Computed values

CdBaSbH in P3m1 was studied in G0W0 with spin-orbit coupling, where its calculated bandgap equals 1.57 eV. Within PBE0@PBE, InAlP2 in P3m1 is found to have a calculated bandgap of 2.81 eV. Experimentally, Al0.5In0.5P (alloy, F-43m) has a smallest direct gap of 2.69 eV (film, 5 K). Within r²SCAN, NaNi4Sb2 in R-3m is found to have a calculated bandgap of 0.00 eV. Within HSE, AcKO<sub>2</sub> in R-3m is found to have a calculated bandgap of 4.55 eV. Within HSE, SnCaK<sub>2</sub> in Fm-3m is found to have a calculated bandgap of 0.00 eV. KCN in I4mm was studied in PBE0, where its calculated bandgap equals 7.22 eV. vacancy-ordered double perovskite SnCs<sub>2</sub>Cl<sub>6</sub> in Fm-3m (+0.8% uniaxial strain along [001]) was studied in r²SCAN+D3(BJ), where its calculated bandgap equals 3.11 eV. As measured, unstrained SnCs2Cl6 (Fm-3m) has an optical gap of 4.66 eV (diffuse reflectance). Within r²SCAN, CoP in Pnma is found to have a calculated bandgap of 0.00 eV. Rb3Sb in Fm-3m (on the lattice of K3Sb) was studied in GGA-PBE, where its calculated bandgap equals 1.01 eV. Measurements on unstrained Rb3Sb (β, Fm-3m) find a band gap of 1.0 eV. cubic SrF2 in Fm-3m was studied in HSE06@PBE, where its calculated bandgap equals 9.12 eV. Mo in Im-3m (at 10 GPa) was studied in r²SCAN+rVV10, where its calculated bandgap equals 0.00 eV. In the lab, Mo (Im-3m) at ambient pressure shows a band gap of 0 eV (a metal, no gap). Within GW (G0W0 from PBE), MgO in Fm-3m (-1.2% biaxial strain in the (001) plane) is found to have a calculated bandgap of 7.32 eV. In experiments on unstrained MgO (Fm-3m), the band gap is 7.8 eV (direct).